Heusler Rh2CuSn (Fm-3m) was studied in LAK, where its volume equals 15.4 Å³/atom. As measured, Rh2CuSn (Fm-3m) has a volume of 14.51 Å³/atom (diffraction).

Zr3TiAu4 (#99) was studied in r2SCAN meta-GGA, where its net magnetic moment equals 0.00 μB/atom.

SnSiP (#63) was studied in r²SCAN+rVV10, where its exfoliation energy equals 37.6 meV/Å², its exfoliation energy equals 90 meV/atom, its layer states at Fermi level equals 0.20 per eV per atom, its layer work function equals 3.74 eV and its layer thickness between outermost nuclei equals 7.53 Å.

Within r²SCAN+U, NiIrAsO6 (#163) is found to have a net magnetic moment of 0.00 μB/atom.